crystal  space group  system  functional  volume [Å3/atom]  measured
CaC2-type CeC<sub>2</sub>  -  -  BLYP  16  volume 16.21 Å³/atom (diffraction)
V2H  C222  -  DFT (PBEsol)  9  -
Zn<sub>6</sub>Ga  #148  -  r2SCAN meta-GGA  16  -
C12H17BO4S  P-1  -  r2SCAN+rVV10  9  -
alpha-GeSe  #62  -  r2SCAN+rVV10  24  volume 22.91 Å³/atom (diffraction)
MoNi  #51  -  r2SCAN meta-GGA  13  -
Ga<sub>3</sub>SbAs<sub>2</sub>  #36  -  r2SCAN meta-GGA  25  -
DyLuCu<sub>2</sub>O<sub>4</sub>  #164  -  optB86b-vdW  15  -
Ce<sub>2</sub>SmY<sub>3</sub>N<sub>6</sub>  #12  -  r2SCAN meta-GGA  15  -
CsZnInP<sub>2</sub>  #12  -  HSE06 hybrid DFT  29  -
Ti<sub>5</sub>Sn<sub>2</sub>As<sub>2</sub>  #64  -  r2SCAN meta-GGA  18  -
ordered CdS<sub>0.5</sub>Te<sub>0.5</sub>  #160  R3m-ordered, unlike-pair fraction 25%  BEEF-vdW  32  -